DFT results

- Sr3Nd2Sn4 [P21/c]: r²SCAN density 5.57 g/cm³, E_hull (compound itself excluded from the hull) 66 meV per atom
- ordered ScMnSi0.75Ge0.25 [Pm]: HISS calculated band gap 0.00 eV
- AgSiP [R3m]: r²SCAN B/G ratio 2.27, longitudinal acoustic velocity 5.12 km/s, shear wave velocity 2.70 km/s, average sound velocity 3.02 km/s, ΘD 328 K, minimum lattice thermal conductivity 0.78 W/mK
- SrSiN2 [P21/c], Si on N's site, site 4e at 0.28 0.73 0.12, in the growth that favours it most: r2SCAN with HSE06 band edges (remark: further charges may be stable) formation energy in the +3 charge state with the Fermi level at the valence band maximum 1.61 eV, formation energy in the +2 charge state with the Fermi level at the valence band maximum 2.90 eV, formation energy in the +1 charge state with the Fermi level at the valence band maximum 3.41 eV, formation energy in the 0 charge state with the Fermi level at the valence band maximum 4.32 eV, formation energy in the -1 charge state with the Fermi level at the valence band maximum 6.18 eV
- FeRhNbO6 [P42nm]: r2SCAN+U density 5.86 g/cm³
- BaSr2SnN [P4/mmm]: r2SCAN+rVV10 closest Sr–N contact distance 2.64 Å, closest Ba–N contact distance 2.66 Å, closest Ba–Sn contact distance 3.74 Å
- CaV4O11 [Cmcm]: r²SCAN bulk elastic modulus 34 GPa
- ScPSe2S2 [P-1]: r2SCAN+rVV10 conduction-band mass along the layers 0.87 mₑ, electron effective mass for density of states calculations 1.8 mₑ, Nc at 300 K 6e+19 cm^-3, energy distance from the lowest conduction band to the next 0.46 eV, effective mass of holes 1.6 mₑ, in-plane hole effective mass m*h,∥ 1.8 mₑ
- ordered NbAs0.5P0.5 [C2], substitutional hafnium on the niobium site (site 5 of 5), substitution level 1/16: r2SCAN+D3(BJ)-ATM+SOC (remark: doubtful) calculated gap between the highest occupied and lowest unoccupied levels 0.000 eV
- ordered LiZrIrSn0.5Ge0.5 [P-4m2]: HSE06 calculated band gap 2.06 eV
- Cs2RbRuCl6 [Fm-3m]: r2SCAN+rVV10 convex hull distance ΔE_hull 27 meV per atom, atomization energy per atom 3.46 eV per atom, density 3.54 g/cm³
- tantalum tetrachloride [C2/m]: PET-OMat (a learned potential that was trained on PBE), at its own relaxed structure and not DFT's mean atomic volume 30.1 A^3/atom; vs expt.: volume = 24.57 Å³/atom (diffraction)
- natroxalate (sodium oxalate): r²SCAN average Bader volume per Na atom 8.4 Å³, average Bader volume per C atom 4.7 Å³, average Bader volume per O atom 16.7 Å³
- ZrTi [P-6m2], 3 + 3 superlattice: PBEsol+DMFT largest long-lived d-shell local moment in the paramagnetic state 0.156 μ_B, largest instantaneous d-electron local moment 1.671 μ_B, effective mass enhancement 1.117
- monoclinic zirconia, substitutional arsenic on the zirconium site, at the defect's most favorable μ limit: r2SCAN with HSE06 band edges defect formation energy at mid-gap 1.09 eV
- PrMn2Si2 [I4/mmm]: r²SCAN formation energy -0.61 eV per atom
- La2Ni3Si [Fmmm]: r²SCAN (remark: metallic, and in good metals electrons carry most of the heat) B/G ratio 4.57, longitudinal acoustic velocity 4.22 km/s, shear wave velocity 1.74 km/s, average sound velocity 1.97 km/s, ΘD 216 K, minimum lattice thermal conductivity 0.58 W/mK
- Mn6TiO12 [P-1]: r2SCAN+U Nv at 300 K 2.1e+20 cm^-3, separation of the two highest valence bands in the VBM spin channel 0.10 eV, magnitude of the VBM offset between spin channels 0.96 eV
- ordered Ba0.5Sr0.5Ag2SnS2Se2 [P2]: HSE06 mean atomic volume 26.5 A^3/atom
- luzonite-type In0.75Ga0.25As [P-43m], substitutional silicon on the gallium site, at the defect's most favorable μ limit: r2SCAN+rVV10 with HSE06 band edges formation energy in the +1 charge state with the Fermi level at the valence band maximum -0.24 eV, formation energy in the 0 charge state with the Fermi level at the valence band maximum 0.33 eV
- RuBiO3 [Pm-3m]: r²SCAN density 9.659 g/cm³, average nearest-neighbour interatomic distance 2.138 Å, length of lattice vector a 3.948 Å, average of the 6 shortest interatomic distances from the Ru site 1.974 Å
- SrLa7Cu4Sn4O24 [Pm]: r²SCAN Sr 4d PDOS at EF (states/eV/Sr atom) 0.007, La 5d PDOS at EF (states/eV/La atom) 0.010, La 4f PDOS at EF (states/eV/La atom) 0.007, Cu 3d PDOS at EF (states/eV/Cu atom) 0.94, Sn 5s PDOS at EF (states/eV/Sn atom) 0.012, Sn 5p PDOS at EF (states/eV/Sn atom) 0.015
- C16H12K2O6 [P21/c], substitutional fluorine on the oxygen site, 4e site (0.08, 0.66, 0.32): HSE06 donor level (0/1+) above Ev 2.84 eV, donor level (0/1+) below Ec 1.87 eV
- GaNbO4 [C2/m], F on O's site, site 4i at 0.14 0 0.02: r2SCAN with HSE06 band edges (remark: further charges may be stable) ZPL (h⁺ capture at q = 0) 4.09 eV, Franck–Condon relaxation energy on hole trapping by the 0 charge state 0.72 eV, average vibrational quantum for hole capture by a center of charge 0 91 meV, lower limit of the Huang-Rhys parameter for hole capture at q = 0 7.9, classical nonradiative hole-trapping barrier (defect charge 0 before capture) 3.98 eV, photoluminescence peak energy for radiative recombination of a valence-band hole with the defect in charge state 0 3.38 eV